Computed values

* FrRaCrF₅ (space group #139), transition: Néel: r2SCAN linear response paramagnetic Curie temperature θp from linear-response theory -244 K
* cubic indium phosphide (space group #216), under uniaxial strain of -1% in the [111] direction: DFT (LDA) strain energy 0.859 meV per atom, uniaxial stress σ (positive in tension) -1.103 GPa
* Sn₄Bi₃ (space group #166), spin-unpolarized: r2SCAN+rVV10 atomic volume 30.7 Å3/atom
* Ca₂SbI (space group #166): DFT-r2SCAN clamped-ion permittivity ε∞ computed with the r2SCAN functional 6.12
* Fr₅Co₂O₇ (space group #42): r2SCAN+U net magnetization 0.00 μ_B/atom
* ordered In₀.₅Al₀.₅P (space group #156), (0001)-plane biaxial strain: -1.6%: DFT-PBEsol hole eff. mass (directional harmonic avg.) 0.296 m_0, G_VRH 37.06 GPa, isotropic Young's modulus in the Voigt–Reuss–Hill (VRH) scheme 96.77 GPa, single-crystal elastic constant C11 137.3 GPa, single-crystal elastic constant C12 61.74 GPa
* ordered Mg₀.₅Zn₀.₅Se (space group #156), (0001)-plane biaxial strain: -1.5%: DFT-PBEsol atomic volume 23.7 Å3/atom
* MgAl₂Se₄ (space group #166): r2SCAN+rVV10 formation energy per atom -1.13 eV atom⁻¹
* beta-gallium oxyhydroxide: r2SCAN+rVV10 atomic volume 7.8 Å3/atom [measured: GaO(OH) (Pnma): volume = 8.19 Å³/atom (diffraction)]
* FeSi-type ruthenium monosilicide (space group #198): DFT-PBE wavenumber of the lowest-lying optical phonon at the Brillouin zone centre (negative if imaginary) 158.9 cm^-1
* YZn₃P₃ (space group #160): DFT-r2SCAN atomic volume 19.3 Å3/atom
* WMoS₂Se₂ (space group #6), (001)-plane biaxial strain: +1.5%: PBE+D3(BJ) lattice parameter along the a axis 5.651 Å, lattice parameter b 3.265 Å, unit cell dimension c 12.47 Å, theoretical density 7.329 g cm⁻³, mean nearest-neighbour distance 2.455 Å, shortest center-to-vertex distance in the Mo coordination polyhedron 2.405 Å
* β-calcium metasilicate (space group #2): DFT-r2SCAN atomic volume 13.2 Å3/atom [measured: volume = 13.23 Å³/atom (diffraction)]
* (P₄NH₃S₄)(NH₃) (space group #1): r2SCAN+D4 theoretical density 1.78 g cm⁻³
* NiAgIr₂ (space group #123), using the NiAgCu₂ cell parameters: DFT-PBEsol calculated band gap 0.00 eV
* HfZrCoAs (space group #11): DFT-r2SCAN atomic volume 17.3 Å3/atom
* Tl₃SbTeSe₂ (space group #19): DFT-HSE06 calculated band gap 1.33 eV
* InAl2BSb4 (space group R3m), (11-20) surface, 6.3 Å film: DFT-r2SCAN (remark: doubtful: it includes the strain energy of another functional's geometry) surface formation energy 0.39 J/m2
* ordered Sc₀.₆In₀.₄N (space group #71): B3LYP+D3(BJ) calculated largest spacing between adjacent energy levels near the Fermi level 2.698 eV, calculated E_LUMO − E_HOMO 2.698 eV
* YIrBi (space group #216): DFT-r2SCAN theoretical density 11.02 g cm⁻³, energy relative to competing phases 99 meV per atom, cohesion energy 5.23 eV atom⁻¹, N(EF) 0.85 per eV per atom
* Rb₃Li₅GeO₆ (space group #66): DFT-r2SCAN calculated band gap 3.17 eV
* K₂CdO₂ (space group #139): DFT-PBE net magnetization 0.00 μ_B/atom
* (C2N4Cl2)(Cl2) (space group P-1): rev-vdW-DF2 net magnetization 0.00 μ_B/atom
* CuIn5S4Se4 (space group Cmm2): DFT-r2SCAN calculated largest spacing between adjacent energy levels near the Fermi level 0.343 eV, calculated E_LUMO − E_HOMO 0.343 eV [measured: CuIn5S4Se4 (phase not stated): band gap = 1.3 eV (film, spray-pyrolysed)]
* TaNbO₂S₂ (space group #8), ultrathin sheet, 2-layer slab: PBE+D3(BJ) cleavage energy 0.48 J/m2
* TiTaGe₂ (space group #123): DFT-r2SCAN bulk resistivity at room temperature 44.9 micro-ohm cm
* δ′-LiAl3 (space group Pm-3m): DFT-r2SCAN bulk resistivity at room temperature 4.7 micro-ohm cm
* PtSnF₈ (space group #5): DFT-HSE06 calculated minimum direct energy gap 4.39 eV
* K₃NaPt₂As₄ (space group #2): r2SCAN+rVV10 theoretical density 6.20 g cm⁻³, energy relative to competing phases 37 meV per atom, cohesion energy 3.41 eV atom⁻¹
* Li₂Pb (space group #139): DFT-r2SCAN net magnetization 0.00 μ_B/atom
* Ba₂Fe₂OTe₂F₂ (space group #139): DFT-r2SCAN theoretical density 6.00 g cm⁻³, energy relative to competing phases 91 meV per atom, cohesion energy 4.63 eV atom⁻¹
* Pb₅Ta₂O₈I₄ (space group #1): DFT-r2SCAN theoretical density 7.60 g cm⁻³, energy relative to competing phases 57 meV per atom, cohesion energy 4.83 eV atom⁻¹